ZrB$_3$ (space group R$\bar{3}$m) by r²SCAN => volume 11.1 A^3/atom
C15H17N3OS (space group P-1) by r2SCAN+rVV10 => E$_{form}$ -0.06 eV/atom
Y$_3$ZnN (space group Pm$\bar{3}$m) by r²SCAN => EFG V$_{zz}$ (Y) -15.1 ×10²¹ V/m², η$_Q$(Y) 0.00, EFG V$_{zz}$ (Zn) 0.00 ×10²¹ V/m², EFG V$_{zz}$ (N) 0.00 ×10²¹ V/m²
BaZnS2 (space group Pnma) by r2SCAN+rVV10 => average Bader charge of Ba 1.49 e, average Bader charge of Zn 0.93 e, average Bader charge of S -1.21 e
CaCuO2 (space group Cmcm) by r²SCAN (remark: without LO-TO splitting) => highest Γ-point phonon frequency 642 cm-1 [measured: CaCuO2 (infinite-layer, P4/mmm): highest zone-centre phonon 573 cm⁻¹ (film, 300 K, infrared reflectivity)]
ScRhCuSi2 (space group I-4m2) by r²SCAN => density ρ 5.944 g/cm³, average nearest-neighbor distance ⟨d$_{NN}$⟩ 2.452 angstrom, unit-cell parameter a 3.864 angstrom, unit-cell parameter c 10.01 angstrom, average distance from the Sc site to its 16 nearest neighbors 3.062 angstrom
Na$_2$NiSi$_4$O$_{10}$ (space group P$\bar{1}$) by r2SCAN+U => per-atom electron population of the occupied Ni(3d) states 8.2, centre of gravity of the occupied Ni 3d states with respect to the top of the valence band -2.24 eV, per-atom electron population of the occupied Si(3p) states 0.9, centre of gravity of the occupied Si 3p states with respect to the top of the valence band -5.37 eV, per-atom electron population of the occupied O(2p) states 5.2, centre of gravity of the occupied O 2p states with respect to the top of the valence band -3.47 eV
RhSF (space group P3m1) by r2SCAN+rVV10 => EFG V$_{zz}$ (F) -1.65 ×10²¹ V/m², η$_Q$(F) 0.00